Calculated properties

At the r2SCAN+rVV10 level, Cs2Tl3InBr6 in C2/m shows a calculated band gap of 2.65 eV.
According to HSE06+D3(BJ), trigonal HfZrSe3Te in #156 (-2.25% [1-100] uniaxial strain) has a lowest optical phonon at the zone centre (negative if imaginary) of 29.77 cm⁻¹.
At the r2SCAN+U level, cubic YCu3Pt4O12 in #204 shows a plasma frequency of 1.99 eV, a rms Fermi velocity of 2.41 ×10⁵ m/s, a resistivity times mean free path of 31.4 ×10⁻¹⁶ Ω m² and a spin polarisation of current of -80 %.
According to r2SCAN+rVV10, monoclinic K2CrHf2Se6 in #12 has an electrons per atom (filled shells, K 3p) of 6.0, a band centre from the valence band top (filled shells, K 3p) of -15.07 eV, an electrons per atom (filled shells, Cr 3d) of 4.7, a band centre from the valence band top (filled shells, Cr 3d) of -2.25 eV, an electrons per atom (filled shells, Hf 5d) of 2.6 and an electrons per atom (filled shells, Se 4p) of 4.8.
According to r²SCAN, the 119Sn Mössbauer spectrum of Y3Rh3In2Sn in Amm2 has an isomer shift against CaSnO3 or SnO2 (Sn) of 1.69 mm/s, a quadrupole splitting (Sn) of 0.18 mm/s, a field gradient Vzz (Sn) of -2.00 ×10²¹ V/m² and a field gradient's asymmetry (Sn) of 0.67.
According to r²SCAN, tetragonal MnFe4IrSi2 in #115 has a mean interband ε2 from 800 to 2500 nm of 29.
At the r²SCAN level, rhombohedral lead zirconium oxide in #148 shows a volume of 17.4 Å³/atom. As measured, PbZrO3 (Pbam) has a volume of 14.27 Å³/atom (100 K, diffraction).
According to r2SCAN+U, Mg2Mn3O8 in C2/m has a bulk modulus of 140 GPa.
According to HSE, orthorhombic Al4CON2 in #31 has a calculated band gap of 4.60 eV.
At the r²SCAN level, Ni5As in Cmmm shows a resistivity times mean free path along worst axis of 13.8 ×10⁻¹⁶ Ω m² and a spin polarisation of current of 52 %.
At the HSE level, the F-vacancy pair (F(O)–V(O)) in ordered Hf0.5Zr0.5O2 in #7 (atomically ordered alloy) shows a transition level above valence band (+3/+2) of 3.63 eV, a transition level below conduction band (+3/+2) of 1.96 eV, a transition level above valence band (+2/+1) of 3.67 eV, a transition level below conduction band (+2/+1) of 1.91 eV, a transition level above valence band (+1/0) of 4.93 eV and a transition level below conduction band (+1/0) of 0.65 eV.
At the r²SCAN level, La5Mg4Sn in P4/mmm shows a nearest neighbours (La–Sn) of 3.40 Å and a nearest neighbours (La–Mg) of 3.41 Å.
At the r²SCAN level, rhombohedral Sc2Zr3Zn2 in #160 shows a bulk modulus of 85 GPa.
At the r²SCAN level, tetragonal LaIr3P in #107 shows a states at the Fermi level of 0.50 per eV per atom.
At the r2SCAN+rVV10 level, Nb2Te3 in C2/m (at 300 K) shows a median free path (heat carriers) of 23 nm, a median speed (heat carriers) of 1.9 km/s and a median lifetime (heat carriers) of 10 ps.
At the r²SCAN level, rhombohedral La6PaO12 in #148 shows a states at Fermi level with spin-orbit coupling of 0.61 per eV per atom.
According to r²SCAN, hexagonal Ti3Co2Ir3 in #189 (-3.6% [0001] uniaxial strain) has a volume of 13.4 Å³/atom.
At the r2SCAN+rVV10 level, orthorhombic KBaPS4 in #62 shows a band centre from the valence band top (filled shells, S 3p) of -2.08 eV.
At the r²SCAN level, HfPt7Si2 in I4/mmm shows a unscreened plasma energy of free electrons of 4.51 eV, a least unscreened plasma energy over polarisations of 3.98 eV, a lowest plasmon of 17.95 eV, a sunlight absorbed by an opaque piece of 45 %, a daylight through a 10 nm film of 15 % and a width of hyperbolic range of 0.00 eV.
At the r²SCAN level, YBeF5 in C2/c shows a volume of 15.3 Å³/atom.
At the r2SCAN+rVV10 level, a bilayer with HfSe3 on top of MoSi2N4 shows a binding energy of 18.4 meV/Å², a spacing of 3.41 Å and an interface dipole of 0.0768 eV.
At the r²SCAN level, zinc-blende beryllia (at a temperature of 600 K) shows a lattice thermal conductivity of 170 W/(m K), an isotopically pure lattice thermal conductivity of 180 W/(m K), a lattice thermal conductivity in 100 nm grains of 120 W/(m K), a lattice thermal diffusivity of 35 mm²/s, an isochoric heat capacity of 4.96 MJ/(m³ K) and a heat capacity weighted anharmonic linewidth percent of frequency of 0.67.
According to r2SCAN+rVV10, Sr2P4O12·6H2O in P-1 has a shear modulus of 23 GPa and a Young's modulus of 59 GPa.
At the r²SCAN level, hexagonal Nb2Co12P7 in #174 shows a formation energy of -0.59 eV/atom.